First-principles data

C₁₆H₁₃NO₇Zn [#2] was studied in r2SCAN+rVV10, where its energy above hull (E_hull) equals 160 meV atom⁻¹, its E_coh equals 5.20 eV per atom and its D_calc equals 1.88 g/cm3.

Within PBEsol, CdGa4Sb4Te [R3m] is found to have a cell volume per atom of 29.6 Å³/atom.

GaN₅Sr₆ [#193] was studied in r2SCAN + SOC (remark: The undoped crystal's own electrons and holes change the coefficient by 10 μV/K or more up to 10¹⁹ per cm³ at 600 K and up to 10²⁰ at 900 K, and the second set's often at heavier doping and lower temperature too. Those values, of which some even have their sign reversed, hang on the gap, and on giving electrons and holes the same relaxation time. r2SCAN usually makes a gap too narrow. HSE06 gives these bands a gap of 1.17 eV), where its thermopower S (undoped, a direction, 300 K) equals -689 μV K⁻¹, its thermopower S (undoped, a direction, 600 K) equals -395 μV K⁻¹, its thermopower S (undoped, a direction, 900 K) equals -294 μV K⁻¹, its intrinsic c-axis thermopower at 300 K equals -770 μV K⁻¹, its intrinsic c-axis thermopower at 600 K equals -449 μV K⁻¹ and its intrinsic c-axis thermopower at 900 K equals -331 μV K⁻¹.

Within HSE06 + SOC, electrons in BiAlAsO6 [P-31c] is found to have a max. power factor/τ (T = 300 K) of 16 ×10¹⁰ W/(m K² s) and a max. power factor/τ (T = 600 K) of 3.6 ×10¹⁰ W/(m K² s).

Within r2SCAN+U, α-MnMoO4 [C2/m] is found to have a cell volume per atom of 14.4 Å³/atom. Experiment gives it a volume of 14.23 Å³/atom (diffraction).

Ga₄In₅ [#12] was studied in r²SCAN, where its ε2^inter(3 eV) equals 6.9 and its ε2^inter(5 eV) equals 1.6.

Within r²SCAN, yttrium phosphate [#63] is found to have a first-neighbor distance r(P–O) of 1.53 Å and a first-neighbor distance r(Y–O) of 2.27 Å.

Within HSE06, Sm2Bi2Ti3O12 [I4/mmm] is found to have a D_calc of 7.49 g/cm3 and a signed distance to the hull of all other phases (positive above) of 40 meV atom⁻¹.

CN₄Ti₅ [#166] was studied in r²SCAN, where its elastic shear modulus equals 205 GPa and its tensile modulus equals 498 GPa. Experimentally, CN4Ti5 (alloy, Fm-3m) has a Young's modulus of 451 GPa (298 K, sound velocity).

CsSrAcBr6 [P-31c] was studied in r2SCAN+rVV10, where its average Cs Bader charge equals 0.87 e, its average Sr Bader charge equals 1.59 e, its average Ac Bader charge equals 2.17 e and its average Br Bader charge equals -0.77 e.

Within r²SCAN, tin tungstate [#198] (remark: without LO-TO splitting) is found to have a highest-frequency Γ mode without LO–TO splitting of 972 1/cm. Experiment gives it a highest zone-centre phonon of 955.8 cm⁻¹ (Raman and infrared spectroscopy).

Ca₃In₂O₆ [#26] was studied in r2SCAN, from the elastic constants, where its polycrystalline longitudinal sound velocity equals 6.36 km s⁻¹, its shear-wave speed in the polycrystal equals 3.44 km s⁻¹ and its ΘD (elastic) equals 479 K.

Within r2SCAN+U, MnO₁₁P₄ [#14] is found to have a magnetization of 0.27 T.

Within HSE06, the (112̄0) facet of Ti₂V₄W₃ [#164] (8.7 Å thick film) is found to have a calculated electronic band gap of 0.00 eV.

LiNi₃Sn₂ [#58] was studied in r²SCAN, where its D_calc equals 8.23 g/cm3, its signed distance to the hull of all other phases (positive above) equals 42 meV atom⁻¹, its E_coh equals 3.88 eV per atom and its Fermi-level density of states equals 0.31 per eV per atom.

Within r²SCAN, MnV₁₀ [#12] is found to have a (ρλ)_max (worst transport axis) of 12.7 ×10⁻¹⁶ Ω m².